Q: What does DFT-r2SCAN give for Cu1 S1 Ta5 (space group F$\bar{4}$3m)?
A: The absorption of a small sphere in water (400 to 700 nm) is 11 μm²/μm³ and the absorption of a small sphere in water (700 to 1350 nm) is 4.2 μm²/μm³.

Q: What does r2SCAN+U+rVV10 give for Cl4 Fe1 Rb1 Tl1 (space group P$\bar{1}$)?
A: The mean Bader charge (Rb) is 0.86 e, the mean Bader charge (Tl) is 0.78 e, the mean Bader charge (Fe) is 1.28 e and the mean Bader charge (Cl) is -0.73 e.

Task: estimate the r2SCAN+rVV10 result for C$_{4}$H$_{18}$Cl$_{4}$MnN$_{8}$O$_{4}$ (space group P2$_{1}$/c).
Answer: electron mass (along b) 3.3 m_e, electron mass (at 24° from [101]) 5.0 m_e and electron mass (at 11° from [10−1]) 24 m_e

Task: estimate the r2SCAN+rVV10 shifted to the HSE06 gap result for Ba2GeTe2S2 (space group P21/m).
Answer: refractive index at long wavelengths 2.49, electronic permittivity 6.20, refractive index at 589 nm 2.75, birefringence at long wavelengths 0.256, birefringence at 589 nm 0.481 and onset of direct absorption at 1 per μm 2.33 eV

Task: estimate the r2SCAN+D3(BJ) result for C$_{4}$H$_{5}$N$_{3}$O$_{2}$ (space group P1) (at 4 GPa).
Answer: calculated band gap 2.2 eV

Q: What does r2SCAN+rVV10 give for Pa1 Rb3 Te6 U2 (space group C2/m)?
A: The electrons per atom (filled shells, Rb 4p) is 6.0, the band centre from the Fermi level (filled shells, Rb 4p) is -12.69 eV, the electrons per atom (filled shells, Pa 6d) is 2.4, the electrons per atom (filled shells, Pa 5f) is 1.9, the band centre from the Fermi level (filled shells, Pa 5f) is -0.84 eV and the electrons per atom (filled shells, U 6d) is 2.2.

Q: What does DFT-r2SCAN give for La5 Ru3 Zn2 (space group I2$_{1}$3)?
A: The plasma frequency is 1.36 eV, the rms Fermi velocity is 2.00 ×10⁵ m/s and the resistivity times mean free path is 58.0 ×10⁻¹⁶ Ω m².

Q: What does DFT-r2SCAN give for Ag1 Ca1 Sc1 Sn1 (space group F$\bar{4}$3m)?
A: The states at the Fermi level is 0.53 per eV per atom.

Task: estimate the DFT-r2SCAN result for Ga4 Mn5 Zn1 (space group P4/mmm).
Answer: magnetic moment 0.3 μB per atom

Q: What does r2SCAN+U give for Mn3 O14 P4 (space group P$\bar{1}$)?
A: The nearest neighbours (P–O) is 1.49 Å and the nearest neighbours (Mn–O) is 1.86 Å.

Q: What does r2SCAN+rVV10 give for Cl4 Li1 Na1 Tl2 (space group Imma)?
A: The volume is 25 Å³ per atom.

Task: estimate the GAM result for Al2 Cu1 Pd1 (space group Fm$\bar{3}$m).
Answer: formation energy -0.5 eV per atom

Q: What does DFT-r2SCAN give for Mn2 Pd1 Te4 (space group C2/m)?
A: The elastic constant (C44) is 21.9 GPa, the elastic constant (C55) is 17.4 GPa, the elastic constant (C66) is 13.4 GPa, the elastic constant (C15) is -6.8 GPa, the elastic constant (C25) is 6.4 GPa and the elastic constant (C35) is 2.2 GPa.

Q: What does r2SCAN+rVV10 give for SbTe5 (space group C2221)?
A: The magnetic moment is 0.0 μB per atom.

Q: What does DFT-r2SCAN give for O5 Se2 Ti2 Y2 (space group I4/mmm)?
A: The bulk modulus is 78 GPa.

Q: What does DFT-r2SCAN give for Co2 Fe1 N1 Ni1 (space group P4/mmm)?
A: The electrons per atom (filled shells, N 2p) is 4.4 and the band centre from the Fermi level (filled shells, N 2p) is -7.18 eV.

Q: What does DFT-r2SCAN give for Au1 Ca8 Gd15 O32 (space group Cm) (remark: the magnetic order is undecided)?
A: The largest atomic moment is 6.86 μB, the magnetisation is 0.59 T and the lead of parallel spins over the best other order is -1 meV per magnetic atom.

Q: What does DFT-r2SCAN give for CoNi3Si4 (space group Pm) (remark: metallic, and in good metals electrons carry most of the heat)?
A: The bulk over shear modulus is 2.08, the longitudinal sound speed is 7.15 km/s, the transverse sound speed is 3.87 km/s, the mean sound speed is 4.32 km/s, the Debye temperature is 565 K and the minimum lattice thermal conductivity is 1.6 W/(m K).

Q: What does DFT-r2SCAN give for Au1 In1 La1 Sr1 (space group F$\bar{4}$3m)?
A: The states at the Fermi level is 0.77 per eV per atom.

Task: estimate the DFT-r2SCAN result for Ni2 Si3 (space group P6$_{3}$/mmc).
Answer: bulk modulus 173 GPa

Task: estimate the DFT-r2SCAN result for Fe5 W3 (space group P4/mmm).
Answer: formation energy 0.2 eV per atom

Q: What does DFT-PBEsol give for Ca2 Co2 N3 (space group C2/m) (at 15 GPa)?
A: The volume is 11 Å³ per atom.

Q: What does SevenNet-0+D3(BJ) (machine-learned potential) give for Hf2 S4 Se2 Sn1 (space group Cm)?
A: The lowest optical phonon at the zone centre (negative if imaginary) is 51.34 cm⁻¹.

Task: estimate the DFT-r2SCAN result for N2 Sb1 Sn1 Ti4 (space group P$\bar{6}$m2).
Answer: shear modulus 66.4 GPa, Young's modulus 174 GPa, Poisson ratio 0.31, density 6.57 g/cm³, hydrostatic bulk modulus 150 GPa and universal anisotropy index 0.58

Task: estimate the r2SCAN+rVV10 result for C$_{3}$H$_{3}$Cu$_{3}$I$_{3}$N$_{3}$ (space group Pnma).
Answer: electron density of states mass 6.0 m_e, effective density of conduction states at 300 K 3.7e+20 per cm³, distance to the next conduction band 0.00 eV, hole mass 3.3 m_e, hole density of states mass 4.6 m_e and effective density of valence states at 300 K 2.5e+20 per cm³

Q: What does DFT-r2SCAN give for Co4 Ga1 In1 Nb4 (space group P4/m) (periodic 1/1 multilayer)?
A: The calculated band gap is 0.0 eV.

Task: estimate the r2SCAN shifted to the HSE06 gap result for Au3ScO6 (space group P-1).
Answer: refractive index at 589 nm (at 41° from a) 2.14, refractive index at 589 nm (at 37° from c) 2.66 and refractive index at 589 nm (at 40° from b) 2.73

Task: estimate the DFT (LDA) result for Zn5S2SeTe2 (space group Cm) (remark: doubtful).
Answer: hole mass (harmonic mean over directions) 0.224 m_e

Task: estimate the r2SCAN with HSE06 band edges result for a sulfur monovacancy (VS) in Bi3 In4 S10 (space group P$\bar{1}$) (Wyckoff 2i, x = 0.37, y = 0.52, z = 0.9, growth conditions giving the defect its lowest formation energy) (remark: further charges may be stable).
Answer: formation energy with Fermi level at valence band top (charge +4) -1.89 eV, formation energy with Fermi level at valence band top (charge +3) -1.07 eV, formation energy with Fermi level at valence band top (charge +2) -0.47 eV, formation energy with Fermi level at valence band top (charge +1) 0.47 eV, formation energy with Fermi level at valence band top (charge 0) 0.90 eV and formation energy with Fermi level at valence band top (charge -1) 2.04 eV

Task: estimate the r2SCAN+rVV10 result for CuTe (space group P4/nmm).
Answer: formation energy -0.1 eV per atom
Experimentally, CuTe (Pmmn) has a formation enthalpy of -23.5 kJ/mol (at 298 K, from the electromotive force of cells).

Task: estimate the r2SCAN+rVV10 result for Bi2 Cs3 La1 O6 (space group P$\bar{3}$m1).
Answer: lattice thermal conductivity along a at 300 K by the Boltzmann equation in r2SCAN 2.36 W/(m K), lattice thermal conductivity along b at 300 K by the Boltzmann equation in r2SCAN 2.36 W/(m K), lattice thermal conductivity along c at 300 K by the Boltzmann equation in r2SCAN 1.17 W/(m K), free path beyond which half of the heat is carried at 300 K by the Boltzmann equation in r2SCAN 30.1 nm, mean lattice thermal conductivity with one isotope of each element at 300 K by the Boltzmann equation in r2SCAN 1.96 W/(m K) and share of the heat-carrying phonons' scattering that is by four-phonon collisions at 300 K by the Boltzmann equation in r2SCAN 8.5 %

Q: What does AMSET without the carriers' screening of phonons (r2SCAN's bands fitted to HSE06's, with spin-orbit coupling) give for Bi2 S2 Te1 (space group R3m)?
A: The share of polar phonons in the pure crystal's scattering of electrons at 300 K is 92 %, the ratio of the best axis's peak power factor with electrons at 300 K by AMSET to the worst axis's at that doping is 6.4, the peak power factor with electrons at 300 K by AMSET along the best axis is 3.8 μW/(cm K²), the conductivity with 10¹⁹ electrons per cm³ at 300 K by AMSET is 176 S/cm and the mobility with 10¹⁹ electrons per cm³ at 300 K by AMSET is 110 cm²/(V s).